Computed values

Crystal	Space group	System	Functional	Remark	Volume [Å³/atom]	experimental value
Au4In3Sb3	P3m1	+2% biaxial strain in the (0001) plane	SevenNet-l3i5 (machine-learned potential)	-	25.2	-
monoclinic cerium nitride CeN2	C2/c, No. 15	-	r2SCAN meta-GGA	-	13.4	-
rhombohedral vanadium telluride VTe2	R3m, No. 160	at 0.5 GPa	rev-vdW-DF2	-	24.6	VTe2 (C2/m) at ambient pressure: volume 24.47 Å³/atom (diffraction)
monoclinic C7H8N4Te	P21, No. 4	-	PET-OMAD-S+D3(BJ) (machine-learned potential)	-	10.3	-
Ti2In	P63/mmc	-	r2SCAN meta-GGA	-	18.4	-
hexagonal intermetallic Mg6AgAu	P-6m2, No. 187	-	r2SCAN meta-GGA	-	19.3	-
tetragonal intermetallic HfZr8	I4/mmm, No. 139	-	r2SCAN meta-GGA	-	23.3	-
orthorhombic AgHSe	Aem2, No. 39	(100) biaxial strain, ε = +2%	HSE06+D3(BJ)	doubtful: it relaxed to a cell whose proportions differ from the given one's by over 8%	19.9	-
orthorhombic copper titanium selenide Cu2TiSe3	Pmmn, No. 59	-	r2SCAN+rVV10	-	21.4	-
tetragonal intermetallic Ti4NiZn	P4/mmm, No. 123	-	SevenNet-l3i5 (machine-learned potential)	-	15.5	-
tetragonal mercury iodide HgI	I4/mmm, No. 139	at 2 GPa	BEEF-vdW	-	35.6	HgI (I4/mmm) at ambient pressure: volume 35.39 Å³/atom (diffraction)
orthorhombic intermetallic Ag3Au3Al2	Pmmm, No. 47	-	r2SCAN meta-GGA	-	16.8	-
Li2CoNi6Ga3	P-3m1	-	r2SCAN meta-GGA	-	11.3	-
triclinic calcium niobium oxide Ca2Nb2O7	P-1, No. 2	-	r2SCAN meta-GGA	-	14.6	Ca2Nb2O7 (Pna21): volume 12.72 Å³/atom (diffraction)
orthorhombic barium indium thorium chloride BaIn2ThCl8	Pmmm, No. 47	-	r2SCAN+rVV10	-	30.4	-
zinc-blende CdTe	F-43m	+3% uniaxial strain along [110]	DFT-LDA	-	33.8	unstrained CdTe (F-43m): volume 34.01 Å³/atom (diffraction)